Calculated properties

v2-sregTM run on CrSn₂O₆ (P4₂/mnm) finished: calculated VBM–CBM gap = 0.38 eV
DFT-HSE06 run on KIn₂F₇ (Immm) finished: calculated VBM–CBM gap = 6.20 eV
DFT-PBEsol run on Cr2RhPt (Cmmm), on the lattice of V2RhPt finished: calculated VBM–CBM gap = 0.00 eV
DFT-r2SCAN run on SrNiGe₂ (Cmcm), +2.4% biaxial strain parallel to (010) finished: calculated VBM–CBM gap = 0.00 eV
an optimally tuned hybrid with spin-orbit coupling run on InGa₃N₄ (P4̄3m) finished: calculated VBM–CBM gap = 2.21 eV; vs expt.: InGa3N4 (alloy, P63mc): band gap = 2.55 eV (film, 105 nm, 295 K, optical transmission)
DFT-r2SCAN run on Li₅GeAs₃ (C2/c) finished: calculated VBM–CBM gap = 0.00 eV
DFT-HSE06 run on Ba₄SeS₃ (Cmmm) finished: calculated VBM–CBM gap = 2.99 eV
HISS run on La₃Hf₂ScGa₆ (Cmmm) finished: calculated VBM–CBM gap = 0.00 eV
DFT-HSE06 run on PdAu₂Zn (I4/mmm) finished: calculated VBM–CBM gap = 0.00 eV
DFT (LDA) run on AgBr₄ (C2/m) finished: calculated VBM–CBM gap = 0.00 eV
HISS run on CaSn₂S₃ (P3̄m1) finished: calculated VBM–CBM gap = 1.06 eV
DFT-PBEsol run on Li2KAsI6 (R-3) finished: calculated VBM–CBM gap = 2.62 eV
DFT-HSE06 run on Rb2HfO3 (Pnma) finished: calculated VBM–CBM gap = 5.05 eV
r²SCAN+D3(BJ) run on laitakarite (Bi₄Se₃) finished: calculated VBM–CBM gap = 0.00 eV
G0W0 with spin-orbit coupling run on K2CaBi2 (P4/mbm) finished: calculated VBM–CBM gap = 0.40 eV
DFT-HSE06 run on CaSbO3 (R3) finished: calculated VBM–CBM gap = 3.46 eV
DFT-HSE06 run on Sr2Ti2O5 (P4/mmm) finished: calculated VBM–CBM gap = 0.00 eV
r²SCAN+D3(BJ) run on Ti₂SnSSe₅ (P3m1), at the lattice parameters of Hf₂SnSSe₅ finished: calculated VBM–CBM gap = 0.31 eV
DFT-HSE06 run on LiTl(IO₃)₄ (P1̄) finished: calculated VBM–CBM gap = 3.72 eV
GW (G0W0@r²SCAN) run on MgMo₂O₄ (Fd3̄m) finished: calculated VBM–CBM gap = 2.29 eV
DFT-r2SCAN run on SnPtO4 (Cmmm), +0.75% biaxial strain in the (100) plane (remark: doubtful: the gap is so narrow that the bands may be crossed or inverted) finished: calculated VBM–CBM gap = 0.12 eV
DFT-HSE06 run on Ni₂Ag₂Zn (I4/mmm) finished: calculated VBM–CBM gap = 0.00 eV
DFT-HSE06 run on tellurium disulfide (Pbcn) finished: calculated VBM–CBM gap = 1.98 eV
DFT-PBEsol run on MgHgS₂ (Pna2₁), (100) surface, 10.6 Å thin film finished: calculated VBM–CBM gap = 1.66 eV
DFT-HSE06 run on LaZrN₂ (R3̄m), at the lattice parameters of YZrN₂ finished: calculated VBM–CBM gap = 0.00 eV
DFT-r2SCAN run on Hf4GaPN2 (P-6m2) finished: calculated VBM–CBM gap = 0.00 eV
DFT-HSE06 run on Nb₂Se (C2/m) finished: calculated VBM–CBM gap = 0.00 eV
DFT-r2SCAN run on La₃ScO₆ (R3̄) finished: calculated VBM–CBM gap = 4.52 eV
DFT-r2SCAN run on yttrium pentaborate (P2₁/c) finished: calculated VBM–CBM gap = 6.14 eV
DFT-HSE06 run on WSI (F4̄3m) finished: calculated VBM–CBM gap = 1.90 eV
DFT-HSE06 run on NbTeBr₃ (P2/c) finished: calculated VBM–CBM gap = 1.54 eV
DFT-HSE06 run on Ba₂TlInBr₅Cl (P1) finished: calculated VBM–CBM gap = 4.27 eV